Simulation summary

Within HSE06 hybrid DFT, RbZnAuTe2 (Cmme) is found to have a volume of 34.4 Å^3/atom. Within r2SCAN meta-GGA, Ta3Mn3C (I41md) is found to have a volume of 14.0 Å^3/atom. Na4Pb (I4/m) was studied in r2SCAN meta-GGA, where its volume equals 29.8 Å^3/atom. Within r2SCAN meta-GGA, calcium gallate (P21) is found to have a volume of 13.5 Å^3/atom. Experimentally, CaGa2O4 (P21/c) has a volume of 13.29 Å³/atom (diffraction). Within AM05, CaPbO2S (P4mm) is found to have a volume of 18.6 Å^3/atom. Within r2SCAN meta-GGA, MgZnS2 (R3m) is found to have a volume of 21.1 Å^3/atom. GaAl5P6 (P-4m2) (at 4 GPa) was studied in r2SCAN meta-GGA, where its volume equals 19.6 Å^3/atom. Within LAK, IrSi2 (Fm-3m) is found to have a volume of 15.3 Å^3/atom. C13H9ClO2 (P-1) was studied in r²SCAN+rVV10, where its volume equals 10.1 Å^3/atom. Ca4PtAgAu2 (R-3m) was studied in r2SCAN meta-GGA, where its volume equals 23.1 Å^3/atom. Ti6BSi2 (P-62m) was studied in r²SCAN+rVV10, where its volume equals 14.5 Å^3/atom. In experiments on it, the volume is 14.86 Å³/atom (diffraction). K3Sc3MoO8 (C2/m) was studied in r²SCAN+U, where its volume equals 14.4 Å^3/atom.